SevenNet-l3i5 (machine-learned potential) run on FeZnP2O7 [P1, triclinic] finished: lowest zone-centre optic mode frequency (negative when imaginary) = 71.27 cm-1
r2SCAN run on B2NP [Pmc21, orthorhombic], biaxial ε∥ = +2.4%, (001) plane finished: lowest zone-centre optic mode frequency (negative when imaginary) = 258.4 cm-1, orientation-averaged phonon thermal conductivity at room temperature = 52.86 W/m-K, orientation-averaged phonon thermal conductivity at room temperature for isotopically pure material = 55.46 W/m-K
r2SCAN run on Al2AgO3Br [Cm, monoclinic], fixed AgAl2O3I cell finished: lowest zone-centre optic mode frequency (negative when imaginary) = 31.42 cm-1
r2SCAN run on YCuPdIn [F-43m], on the lattice of YPtPdIn finished: lowest zone-centre optic mode frequency (negative when imaginary) = 66.89 cm-1
PBEsol run on CaGe2O5 [P-1], -2% biaxial strain in the (100) plane finished: lowest zone-centre optic mode frequency (negative when imaginary) = 103.3 cm-1
HSE06 run on arsenopyrite-type IrN2, uniaxially strained by -0.75% along [100] finished: lowest zone-centre optic mode frequency (negative when imaginary) = 184.7 cm-1
PBEsol run on wurtzite AlAs [P63mc] finished: lowest zone-centre optic mode frequency (negative when imaginary) = 67.03 cm-1, orientation-averaged phonon thermal conductivity at room temperature = 59.83 W/m-K, in-plane (⊥ c) lattice thermal conductivity at room temperature = 59.71 W/m-K, c-axis component of the lattice thermal conductivity tensor at room temperature = 60.08 W/m-K, orientation-averaged phonon thermal conductivity at room temperature for isotopically pure material = 59.83 W/m-K; vs expt.: AlAs (F-43m): thermal conductivity = 84 W/(m K) (bulk, approximate value), thermal conductivity = 98 W/(m K) (300 K); AlAs (sphalerite, F-43m): thermal conductivity = 84 W/(m K) (300 K)
PBEsol run on Ba2AuAs [R-3m] finished: lowest zone-centre optic mode frequency (negative when imaginary) = 57.32 cm-1
MACE-MPA-0 (machine-learned potential) run on Heusler Rh2LiSi finished: lowest zone-centre optic mode frequency (negative when imaginary) = 214.1 cm-1
LDA run on SnTe2 [P-3m1, trigonal] finished: lowest zone-centre optic mode frequency (negative when imaginary) = 109.0 cm-1
MACE-MPA-0 (machine-learned potential) run on W2ZrTiSi2 [I4mm, tetragonal] finished: lowest zone-centre optic mode frequency (negative when imaginary) = 103.5 cm-1
PET-OMat-S (machine-learned potential) run on AlGa3PSb3 [Amm2, orthorhombic], fixed Ga3AlPAs3 cell finished: lowest zone-centre optic mode frequency (negative when imaginary) = -42.18 cm-1
r2SCAN run on CuCdOS [P4/nmm, tetragonal], biaxial ε∥ = +0.75%, (100) plane finished: lowest zone-centre optic mode frequency (negative when imaginary) = 24.40 cm-1
r2SCAN run on BiCd6Ba2Sb [Amm2, orthorhombic], fixed Ba2In6BiSb cell finished: lowest zone-centre optic mode frequency (negative when imaginary) = 34.17 cm-1
PBEsol run on ZnMg3S3Te [R3m, rhombohedral] finished: lowest zone-centre optic mode frequency (negative when imaginary) = 74.88 cm-1, mean electronic dielectric constant ε∞ = 5.117, static refractive index n(0) averaged over directions = 2.262
PET-OMat-S (machine-learned potential) run on Zn2Ni4ScYSr2 [C222, orthorhombic], fixed Sr2YScPt4Zn2 cell finished: lowest zone-centre optic mode frequency (negative when imaginary) = 38.81 cm-1
PBEsol run on zinc-blende BeS [F-43m], -1% biaxial strain in the (110) plane finished: lowest zone-centre optic mode frequency (negative when imaginary) = 585.4 cm-1
PET-OMat-S (machine-learned potential) run on SnCaPb2Te4 [P2/m, monoclinic] finished: lowest zone-centre optic mode frequency (negative when imaginary) = 11.01 cm-1
PET-OMAD-S (machine-learned potential) run on HfZrPd2 [Pmmm] (remark: doubtful) finished: lowest zone-centre optic mode frequency (negative when imaginary) = 92.31 cm-1
MACE-MPA-0 (machine-learned potential) run on TaZrLaO6 [P-31c, trigonal] finished: lowest zone-centre optic mode frequency (negative when imaginary) = 63.00 cm-1
PET-OMat-S (machine-learned potential) run on Al3NiCo2 [C2/m, monoclinic], -4.5% biaxial strain in (001), no Poisson relaxation finished: lowest zone-centre optic mode frequency (negative when imaginary) = 182.8 cm-1
PBEsol run on Al4Rh3Ru [Pmmm, orthorhombic] finished: lowest zone-centre optic mode frequency (negative when imaginary) = 123.6 cm-1, electron-phonon mass enhancement parameter λ = 0.064, electron mean free path at room temperature = 62.62 nm
r2SCAN run on SrS3 [Aea2, orthorhombic], fixed BaS3 cell finished: lowest zone-centre optic mode frequency (negative when imaginary) = 20.55 cm-1
PBEsol run on InGa3P2As2 [Pm], on the lattice of InGa3P2Sb2 finished: lowest zone-centre optic mode frequency (negative when imaginary) = 52.19 cm-1
HSE06 run on Co6SiGe2 [P-62m] (remark: doubtful: the run may have ended in a false, metastable or unconverged electronic or spin state) finished: lowest zone-centre optic mode frequency (negative when imaginary) = -377.5 cm-1
PET-MAD-S 1.6 (machine-learned potential) run on RuHfSc4 [P4/mmm, tetragonal] finished: lowest zone-centre optic mode frequency (negative when imaginary) = 56.30 cm-1
PBEsol run on PdNb8 [I4/mmm, tetragonal] finished: lowest zone-centre optic mode frequency (negative when imaginary) = 123.3 cm-1
GFN1-xTB (tight binding) run on CSi3 [P-6m2], +1.5% biaxial strain in the (0001) plane finished: lowest zone-centre optic mode frequency (negative when imaginary) = 86.48 cm-1
HISS run on Au3CaSr2Si6 [C2/m, monoclinic] finished: lowest zone-centre optic mode frequency (negative when imaginary) = 55.65 cm-1
r2SCAN run on Sn4S5 [I4/m], +2.4% biaxial strain in the (110) plane, other dimensions held finished: lowest zone-centre optic mode frequency (negative when imaginary) = -61.35 cm-1
WC run on CuV2 [Fmmm, orthorhombic] finished: lowest zone-centre optic mode frequency (negative when imaginary) = 120.7 cm-1
PBEsol run on Zr2In2Se3S3 [Pm, monoclinic] finished: lowest zone-centre optic mode frequency (negative when imaginary) = 49.28 cm-1